According to r2SCAN+SOC, orthorhombic CaAgIn2 [Cmcm] has a calculated band gap of 0.00 eV.
According to HSE06 hybrid DFT, monoclinic Sn2InTe4 [P2/m] has a calculated band gap of 0.00 eV.
At the HSE06 hybrid DFT level, scheelite-type CaMoO4 [I41/a] (+2% biaxial strain in the (001) plane, other dimensions held) shows a calculated band gap of 4.91 eV. Measurements on unstrained CaMoO4 (I41/a) find a band gap of 4.76 eV (single crystal, optical absorption edge).
According to r2SCAN+rVV10, orthorhombic YbSc2Bi [Cmcm] has a calculated band gap of 0.00 eV.
At the DFT-LDA level, monoclinic PdAuAg2Sn6 [P2] (-1.6% uniaxial strain along [100]) shows a calculated band gap of 0.00 eV.
According to PBE0, triclinic C8H8N18O8 [P-1] (+2% biaxial strain in the (001) plane) has a calculated band gap of 3.68 eV.
At the HSE06 hybrid DFT level, Tl2(SeH)I [P21/m] shows a calculated band gap of 2.12 eV.
According to DD-RSH-CAM+SOC, trigonal Lu2O2Te [P-3m1] (+0.5% biaxial strain in the (10-10) plane) has a calculated band gap of 0.96 eV.